DFT results

Task: estimate the r²SCAN+U and HSE06 result for monoclinic CaV3O5 (space group P2_1/m, #11).
Answer: strongest IR peak position 462 1/cm, highest infrared intensity among the vibrational modes 2055 km/mol, summed IR intensity ΣI_IR 10433 km/mol and largest ωLO among the polar modes 753 1/cm

Task: estimate the r2SCAN result for tetragonal Ba5Pb3 (space group I4/mcm, #140).
Answer: compression modulus 21 GPa

Q: What does r2SCAN give for HfTiZn2 (space group P4/mmm)?
A: The ρ × λ (worst axis) is 23.8 ×10⁻¹⁶ Ω m².

Task: estimate the B1WC result for monoclinic Ag2SiSe3 (space group Cc, #9) (in the Ag2SiS3 lattice).
Answer: computed minimum direct energy gap 2.180 eV

Task: estimate the r2SCAN result for monoclinic SrPd2In3 (space group C2/m, #12).
Answer: atomic volume 23.3 Å3/atom

Task: estimate the r²SCAN+rVV10 and r²SCAN result for MgHg2CdSe4 (space group I-42m).
Answer: elastic constant C11 63.6 GPa, elastic constant C12 48.3 GPa, elastic constant C13 47.5 GPa, elastic constant C33 61.1 GPa, elastic constant C44 20.6 GPa and elastic constant C66 21.3 GPa

Q: What does r2SCAN give for rhombohedral Mg4CuZn2 (space group R-3m, #166)?
A: The wavelength of the reflectance dip is 700 nm and the R at the reflectance dip is 65 %.

Q: What does r²SCAN with hybrid band edges give for a-Sn0.6Al0.4O1.8 deposited on GaN (remark: a learned potential made the glass)?
A: The valence band discontinuity (barrier for holes) is 1.387 eV.

Task: estimate the PBEsol result for cubic AlAs (+1.5% [110] uniaxial strain).
Answer: lowest zone-centre optic mode frequency (negative when imaginary) 348.4 1/cm, average electronic part of the relative permittivity 9.572 and long-wavelength index of refraction (isotropic average) 3.094
In experiments on unstrained AlAs (F-43m), the electronic permittivity is 8.16. In experiments on unstrained AlAs (zincblende, F-43m), the refractive index is 3.178 (298 K, at band-gap photon energy).

Task: estimate the r²SCAN+U+rVV10 result for triclinic CsMoH2Cl8 (space group P-1, #2).
Answer: energy above the hull (EAH) 7 meV atom⁻¹ and density 2.90 g/cm³

Q: What does r2SCAN give for 2H-WSe2?
A: The average electronic permittivity εel is 11.70, the average static dielectric constant is 11.9, the mean polar optical phonon energy is 32 meV and the mean phonon frequency is 24 meV.
Experimentally, it has a static permittivity of 16 (in the basal plane).

Task: estimate the r2SCAN result for MgTiRhZn (space group P4mm).
Answer: imaginary part of the interband dielectric function at 0.5 eV 29, imaginary part of the interband dielectric function at 0.75 eV 35, imaginary part of the interband dielectric function at 1 eV 27, imaginary part of the interband dielectric function at 1.25 eV 31, imaginary part of the interband dielectric function at 1.5 eV 25 and imaginary part of the interband dielectric function at 2 eV 21